DFT results

Calculations on Sc4MgPt5 (P4/mmm) with r²SCAN yield a width of hyperbolic range of 0.00 eV and a mean interband ε2 from 800 to 2500 nm of 20. Calculations on ordered Ba₀.₅Ca₀.₅SeO₄ (R3̄) (evaluated at temperature T = 300 K) with r²SCAN yield a frequency below which heat is carried (50%) of 50 cm-1 and a frequency below which heat is carried (90%) of 163 cm-1. With r²SCAN, we obtain for amorphous Fe₅₀Sn₅₀ (remark: a learned potential made the glass; the alloy has partly unmixed) a density of 7.47 g/cm³. With GFN1-xTB (tight binding), we obtain for 3R-MoSe₂ (-2.4% axial strain along [0001] at fixed cross-section) (remark: doubtful: it relaxed to a cell whose proportions differ from the given one's by over 8%) a calculated smallest direct gap of 1.189 eV. Experiment gives unstrained MoSe2 (P63/mmc) a smallest direct gap of 1.57 eV (300 K, A exciton transition energy, exciton binding not added). Calculations on Ag₃Cu₃P₂S₈ (P1) with r²SCAN+SOC yield a undoped conductivity over relaxation time (900 K) of 0.00055 ×10¹⁸ per Ω m s. Calculations on Sr₃Mn₂IrO₉ (P3̄m1) with r²SCAN+U yield a mean Bader charge (Sr) of 1.64 e, a mean Bader charge (Mn) of 1.86 e, a mean Bader charge (Ir) of 2.18 e and a mean Bader charge (O) of -1.20 e. Calculations on BaBi₄O₆Cl₂ (I4/mmm) with r²SCAN+rVV10 yield a volume of 19 Å³ per atom. With r²SCAN+rVV10, we obtain for Ra₂AuAs (Fm3̄m) a shear modulus of 23 GPa and a Young's modulus of 58 GPa. With GGA-PBEsol, we obtain for the (0 0 1) face of PdSnS (P2₁3) (slab thickness = 6.1 Å) a surface energy of 0.7 J/m². With r²SCAN+rVV10, we obtain for Sr₃In₂P₄ (Pnnm) a formation energy of -1.0 eV per atom. Calculations on the arsenic vacancy in K₂LiInAs₂ (Cmce) (Wyckoff site 8f, x = 0, y = 0.1, z = 0.23) with r²SCAN+rVV10 with HSE06 band edges (remark: further charges may be stable) yield a unpaired electrons (charge +1) of 0.00, a unpaired electrons (charge 0) of 1 and a unpaired electrons (charge -1) of 0.00. Calculations on Ag₂PdF₅ (Immm) with r²SCAN yield an energy above hull of 7 meV/atom, a cohesive energy of 3.14 eV/atom and a density of 6.14 g/cm³. Calculations on the (0 1 1̄) face of TiNbSbO₆ (P1̄) (O (out of NbO) termination above O, O, Nb (out of NbO) and Sb) with r²SCAN yield an outer atoms move out from slab middle (O) of 0.02 Å. Calculations on BaMn₂Sb₂ (I4/mmm) with r²SCAN+rVV10 yield a calculated least direct gap of 0.71 eV. As measured, it has a band gap of 0.41 eV (tetragonal ThCr2Si2-type, four-probe electrical resistivity). Calculations on IrIn₄S (Imma) with r²SCAN yield a states at Fermi level with spin-orbit coupling of 0.29 per eV per atom. Calculations on ordered Sr₀.₅Ca₀.₅Pt₄B (P6/mmm) with r²SCAN yield an absorption of a small sphere in water (400 to 700 nm) of 16 μm²/μm³ and an absorption of a small sphere in water (700 to 1350 nm) of 4.8 μm²/μm³. Calculations on CdSiP2 (I-42d) with r²SCAN yield a lowest optical phonon at the zone centre (negative if imaginary) of 69.38 cm⁻¹. With r²SCAN+U, we obtain for Ba₂La₃Cu₂CmO₁₀ (Amm2) a site moments (Cm) of 6.33 μB. Calculations on KCr₃Te₃ (P6₃/m) with r²SCAN yield a field gradient Vzz (K) of 0.42 ×10²¹ V/m², a field gradient's asymmetry (K) of 0.00, a quadrupole coupling size (K) of 0.607 MHz, a highest NQR line (K) of 0.303 MHz, a field gradient Vzz (Cr) of 2.63 ×10²¹ V/m² and a field gradient's asymmetry (Cr) of 0.81. Calculations on BaFeMo2O8 (C2/m) with r²SCAN+U shifted to the HSE06 gap yield a calculated onset above band gap of 0.13 eV, an onset of direct absorption at 10 per μm of 2.95 eV, a direct absorption at 589 nm of 0.00 per μm and an efficiency of an ideal solar cell 0.5 μm thick by direct absorption of 10.4 %. With r²SCAN+rVV10 with HSE06 band edges, we obtain for phosphorus replacing sulfur in BaS₂ (C2/c) a transition level above valence band (+1/0) of 0.46 eV, a transition level below conduction band (+1/0) of 2.25 eV, a transition level above valence band (0/-1) of 1.54 eV and a transition level below conduction band (0/-1) of 1.17 eV. Calculations on Nb₆VMo₅ (Immm) with r²SCAN yield a formation energy of -0.1 eV per atom. Calculations on CuPtTaO₆ (P4₂nm) with r²SCAN+U yield a states at the Fermi level per eV per atom of its element (Cu 3d) of 0.36, a states at the Fermi level per eV per atom of its element (Pt 5d) of 0.57, a states at the Fermi level per eV per atom of its element (Ta 5d) of 0.041 and a states at the Fermi level per eV per atom of its element (O 2p) of 0.23. With r²SCAN, we obtain for MoPd4Cu (Pmmm) a nearest neighbours (Pd–Pd) of 2.67 Å, a nearest neighbours (Pd–Cu) of 2.69 Å and a nearest neighbours (Mo–Pd) of 2.70 Å.